Simulation summary

Compound & Space group & Case & Method & Mean atomic volume [Å3/atom] & experimental value \\
\hline
huntite-type terbium aluminum borate & - & - & DFT-PBE & 9.3 & volume 9.06 Å³/atom (100 K, diffraction) \\
CuAl$_4$ & I4/m, no. 87 & - & DFT-PBEsol & 15.0 & - \\
defect chalcopyrite ZnGa2Se4 & I-4 & -1% biaxial strain in the (001) plane & DFT-r2SCAN & 23.9 & - \\
hexagonal sodium antimonide & - & (0001)-plane biaxial strain: +1% & DFT-PBEsol & 29.2 & unstrained Na3Sb (P63/mmc): volume 29.48 Å³/atom (diffraction) \\
diamond-cubic germanium & Fd-3m, no. 227 & under an applied pressure of 4.5 GPa & DFT-PBEsol & 21.5 & Ge (Fd-3m) at ambient pressure: volume 22.63 Å³/atom (diffraction) \\
Ba$_2$Bi$_2$MnO$_6$ & Imm2, no. 44 & - & DFT-r2SCAN & 17.4 & - \\
Mg(N3)2 & Pnnm & - & DFT-r2SCAN & 13.7 & - \\
Li$_2$Ce$_3$P$_2$O$_4$ & I4/mmm, no. 139 & - & DFT-r2SCAN & 15.4 & - \\
MoAl$_5$ & R32, no. 155 & - & DFT-r2SCAN & 15.1 & MoAl5 (R-3c): volume 15.47 Å³/atom (diffraction) \\
rock-salt strontium sulfide & - & under an applied pressure of 6 GPa & DFT-PBE & 25.1 & SrS (Fm-3m) at ambient pressure: volume 27.14 Å³/atom (diffraction) \\
Eu$_2$(PO$_4$)Cl & R3m, no. 160 & - & r²SCAN+rVV10 & 15.6 & - \\
YFe$_2$H & C2/m, no. 12 & - & DFT-r2SCAN & 13.3 & - \\
TaGe$_2$ (tantalum digermanide) & P6$_2$22, no. 180 & - & PET-OMat-S (machine-learned potential) & 16.5 & volume 15.79 Å³/atom (diffraction) \\
TaSSe & P-6m2, no. 187 & - & rev-vdW-DF2 & 20.8 & - \\
ordered Cd$_{0.5}$Hg$_{0.5}$Se & P-4m2, no. 115 & - & PET-OMAD-S (machine-learned potential) & 28.5 & - \\
TlLaOSe & P-3m1, no. 164 & - & DFT-r2SCAN & 25.7 & - \\